DFT results

Compound & Space group & System & Method & Remark & Result & lab value \\
\hline
sodium bismuth oxide (Na$_{3}$BiO$_{4}$) & P2/c & - & HSE06, with r2SCAN's spin-orbit correction & - & theoretical energy gap of the photodiode's absorbing layer 2.61 eV & - \\
CrB-type GaLu & - & - & r2SCAN meta-GGA & - & size of the Ga NMR quadrupolar coupling C$_{Q}$ 12.9 MHz; highest ν$_{NQR}$(Ga) 7.28 MHz & - \\
Mo$_{2}$RhIr intermetallic & Pmm2 & - & r2SCAN meta-GGA & - & bare plasma frequency ω$_{pl}$ 6.75 eV; rms Fermi velocity ⟨v_F²⟩^(1/2) 6.10 ×10⁵ m/s; resistivity–mean free path product (ρλ) 6.89 ×10⁻¹⁶ Ω m²; smallest principal plasma frequency 6.29 eV; maximum plasma energy ħω_p 7.41 eV; resistivity–mean free path product along the best axis 5.59 ×10⁻¹⁶ Ω m² & - \\
silver scandium molybdenum oxide (AgScMoO$_{5}$) & I4/mmm & - & r2SCAN meta-GGA & - & magnetic moment per atom 0.00 μ_B/atom & - \\
Cd2Zn2Se3Te & R3m & (11-20) surface, 4.2 Å film & HISS+SOC & - & surface ionization energy 6.45 eV & - \\
hafnium titanium zinc carbide (HfTiZnC) & R3m & - & r2SCAN meta-GGA & - & absorption cross section per particle volume (C$_{abs}$/V) for a small sphere immersed in water, 400 to 700 nm 15 μm²/μm³; absorption cross section per particle volume (C$_{abs}$/V) for a small sphere immersed in water, 700 to 1350 nm 5.1 μm²/μm³ & - \\
cesium vanadium selenide (Cs$_{5}$V$_{2}$Se$_{6}$) & C2/m & - & DFT (PBEsol) & - & bulk elastic modulus 9 GPa & - \\
Hf$_{5}$Ga$_{3}$ intermetallic & P6$_{3}$/mcm & neutral Hf vacancy defect (v$_\text{Hf}$), Hf-rich & r2SCAN meta-GGA & - & ΔE$_{f}$ 2.70 eV & - \\
PdAu6 & P4/mmm & - & r2SCAN meta-GGA & - & ⟨ε$_{2}$^inter⟩ (800–2500 nm) 26 & - \\
AcNpO$_{2}$P & Cmcm & - & r2SCAN meta-GGA & - & actinium electric field gradient (V$_{zz}$) 22.7 ×10²¹ V/m²; η$_{Q}$(Ac) 0.68; phosphorus electric field gradient (V$_{zz}$) 1.10 ×10²¹ V/m² & - \\
HfZrTa2Si2 & I4mm & - & HSE06 hybrid DFT & - & average volume per atom 17.9 Å³/atom & - \\
As$_{3}$Ge$_{2}$PZn$_{2}$ & C2 & - & r2SCAN meta-GGA & without LO-TO splitting & highest optical phonon frequency at Γ 359 cm-1 & - \\
rocksalt yttrium mononitride & - & -0.8% biaxial strain in the (110) plane & SOGGA & - & average volume per atom 14.0 Å³/atom & unstrained YN (Fm-3m): volume = 14.50 Å³/atom (diffraction) \\
C4H5N3 & C2/c & - & r2SCAN+rVV10 & - & electron DOS mass m$_{de}$ 5.7 m_0; N$_{c}$ at 300 K 3.4e+20 cm^-3; CB1–CB2 separation 0.00 eV; hole effective mass 6.2 m_0; hole density-of-states effective mass 7.3 m_0; valence-band effective DOS at 300 K 4.9e+20 cm^-3 & - \\
non-crystalline (HfO$_{2}$)$_{0.18}$(TiO$_{2}$)$_{0.07}$(TeO$_{2}$)$_{0.75}$ & - & - & r2SCAN+rVV10 & a learned potential made the glass; this method failed its lab check; its conductivities tend to be low & AF thermal conductivity at 600 K 0.611 W/m·K & - \\
Cd$_{5}$S$_{4}$Te$_{2}$Zn & Cm & - & PET-MAD-S 1.6+D3(BJ) (machine-learned potential) & - & bulk elastic modulus 55 GPa & - \\
SbSn$_{2}$Te$_{3}$Y$_{6}$ & C2/m & - & r2SCAN+rVV10 & - & bare plasma frequency ω$_{pl}$ 2.99 eV; rms Fermi velocity ⟨v_F²⟩^(1/2) 7.09 ×10⁵ m/s; resistivity–mean free path product (ρλ) 39.6 ×10⁻¹⁶ Ω m²; smallest principal plasma frequency 2.80 eV; maximum plasma energy ħω_p 3.12 eV; resistivity–mean free path product along the best axis 35.9 ×10⁻¹⁶ Ω m² & - \\
B2 TbMg(100) deposited on tetragonal copper zinc germanium selenide (001) & - & - & r2SCAN+rVV10 & this method failed a lab check: work of separation & ideal work of separation 2.99 J m-2 & - \\
thallium silver cobalt bromide (TlAgCo$_{2}$Br$_{6}$) & C2/c & - & r2SCAN+U+rVV10 & - & number of electrons in occupied 6s states per Tl atom 2.0; Tl 6s-band center vs. VBM (occupied states) -3.65 eV; number of electrons in occupied 6p states per Tl atom 0.8; number of electrons in occupied 4d states per Ag atom 9.9; Ag 4d-band center vs. VBM (occupied states) -1.98 eV; number of electrons in occupied 3d states per Co atom 7.3 & - \\
Zr5Pb3O & P63/mcm & - & r2SCAN meta-GGA & - & imaginary part of the dielectric constant due to interband transitions at 3 eV 14; imaginary part of the dielectric constant due to interband transitions at 5 eV 11 & - \\
thorium tantalum oxide (ThTa$_{2}$O$_{7}$) & C2/m & electron carriers & r2SCAN + spin-orbit coupling & - & thermoelectric power at 300 K and a carrier density of 1e+18 cm⁻³ -569 μV K⁻¹; thermoelectric power at 300 K and a carrier density of 1e+19 cm⁻³ -371 μV K⁻¹; thermoelectric power at 300 K and a carrier density of 1e+20 cm⁻³ -177 μV K⁻¹; thermoelectric power at 300 K and a carrier density of 1e+21 cm⁻³ -28 μV K⁻¹ & - \\
tungsten iridium boride (W$_{2}$IrB$_{6}$) & Cmcm & - & HSE06 hybrid DFT & - & theoretical band gap 0.00 eV & - \\
melilite-type Ba$_{2}$CoO$_{7}$Si$_{2}$ & - & (101)-oriented surface, terminated by O (out of SiO$_{3}$), with Ba, SiO$_{2}$ (out of SiO$_{3}$) and Co beneath & r2SCAN+U & - & surface energy 0.89 J m-2 & - \\
Y$_{2}$Au$_{3}$Ga intermetallic & Pmm2 & - & r2SCAN meta-GGA & - & N(E$_{F}$) with SOC 0.43 per eV per atom & - \\